Computed values

HfZr<sub>2</sub>C<sub>3</sub> in Immm | first-order quasi-harmonic phonons in HSE06 (with r2SCAN's k-mesh correction) | mean linear thermal expansion at 300 K by HSE06 5.7 10⁻⁶/K | mean linear thermal expansion from 300 to 1000 K by HSE06 6.8 10⁻⁶/K | mean Grüneisen parameter at 300 K by HSE06 1.67 | thermal pressure coefficient at 300 K by HSE06 4.06 MPa/K | Reuss bulk modulus at 300 K by HSE06 234.1 GPa | heat capacity at constant pressure at 300 K by HSE06 114.0 J/(mol K)
Be<sub>6</sub>SiO<sub>8</sub> in P-42m | first-order quasi-harmonic phonons in HSE06 (with r2SCAN's k-mesh correction) | mean linear thermal expansion at 300 K by HSE06 4.5 10⁻⁶/K | mean linear thermal expansion from 300 to 1000 K by HSE06 7.5 10⁻⁶/K | mean Grüneisen parameter at 300 K by HSE06 0.88 | thermal pressure coefficient at 300 K by HSE06 2.53 MPa/K | Reuss bulk modulus at 300 K by HSE06 186.8 GPa | heat capacity at constant pressure at 300 K by HSE06 198 J/(mol K)
ordered SrGe<sub>0.25</sub>Si<sub>0.75</sub>O<sub>4</sub>H<sub>2</sub> in P2 | first-order quasi-harmonic phonons in HSE06 (with r2SCAN's k-mesh correction) | mean linear thermal expansion at 300 K by HSE06 12.4 10⁻⁶/K | mean linear thermal expansion from 300 to 1000 K by HSE06 14.3 10⁻⁶/K | mean Grüneisen parameter at 300 K by HSE06 1.19 | thermal pressure coefficient at 300 K by HSE06 2.54 MPa/K | Reuss bulk modulus at 300 K by HSE06 65.8 GPa | heat capacity at constant pressure at 300 K by HSE06 115.2 J/(mol K)
calcite-type ScBO<sub>3</sub> | first-order quasi-harmonic phonons in HSE06 (with r2SCAN's k-mesh correction) | mean linear thermal expansion at 300 K by HSE06 5.1 10⁻⁶/K | mean linear thermal expansion from 300 to 1000 K by HSE06 6.5 10⁻⁶/K | mean Grüneisen parameter at 300 K by HSE06 0.98 | thermal pressure coefficient at 300 K by HSE06 2.52 MPa/K | Reuss bulk modulus at 300 K by HSE06 163.5 GPa | heat capacity at constant pressure at 300 K by HSE06 78.5 J/(mol K) [lab value: linear thermal expansion coefficient 9.72 10⁻⁶/K (calcite type, along c, 298 K), bulk modulus 166 GPa (synchrotron powder XRD in a diamond anvil cell at room temperature)]
PrVO4 in I41/a | first-order quasi-harmonic phonons in HSE06 (with r2SCAN's k-mesh correction) | mean linear thermal expansion at 300 K by HSE06 7.3 10⁻⁶/K | mean linear thermal expansion from 300 to 1000 K by HSE06 8.3 10⁻⁶/K | mean Grüneisen parameter at 300 K by HSE06 1.26 | thermal pressure coefficient at 300 K by HSE06 2.98 MPa/K | Reuss bulk modulus at 300 K by HSE06 134.4 GPa | heat capacity at constant pressure at 300 K by HSE06 112.8 J/(mol K)
CaAl<sub>2</sub>C<sub>2</sub> in P-3m1 | first-order quasi-harmonic phonons in HSE06 (with r2SCAN's k-mesh correction) | mean linear thermal expansion at 300 K by HSE06 7.5 10⁻⁶/K | mean linear thermal expansion from 300 to 1000 K by HSE06 9.3 10⁻⁶/K | mean Grüneisen parameter at 300 K by HSE06 1.27 | thermal pressure coefficient at 300 K by HSE06 2.91 MPa/K | Reuss bulk modulus at 300 K by HSE06 127.4 GPa | heat capacity at constant pressure at 300 K by HSE06 90.5 J/(mol K)
Sr<sub>6</sub>Mg<sub>23</sub> in Fm-3m | first-order quasi-harmonic phonons in HSE06 (with r2SCAN's k-mesh correction) | mean linear thermal expansion at 300 K by HSE06 22.3 10⁻⁶/K | mean Grüneisen parameter at 300 K by HSE06 1.34 | thermal pressure coefficient at 300 K by HSE06 1.85 MPa/K | Reuss bulk modulus at 300 K by HSE06 26.3 GPa | heat capacity at constant pressure at 300 K by HSE06 719 J/(mol K) | volume at 300 K with vibrations by HSE06 29.41 Å³ per atom [lab value: volume 28.60 Å³/atom (diffraction)]
orthorhombic LaGaO<sub>3</sub> | first-order quasi-harmonic phonons in HSE06 (with r2SCAN's k-mesh correction) | mean linear thermal expansion at 300 K by HSE06 7.4 10⁻⁶/K | mean linear thermal expansion from 300 to 1000 K by HSE06 8.8 10⁻⁶/K | mean Grüneisen parameter at 300 K by HSE06 1.35 | thermal pressure coefficient at 300 K by HSE06 3.84 MPa/K | Reuss bulk modulus at 300 K by HSE06 169.6 GPa | heat capacity at constant pressure at 300 K by HSE06 102.5 J/(mol K) [lab value: linear thermal expansion coefficient 10.3 10⁻⁶/K, bulk modulus 165 GPa (second-order Birch-Murnaghan fit to published V-P data)]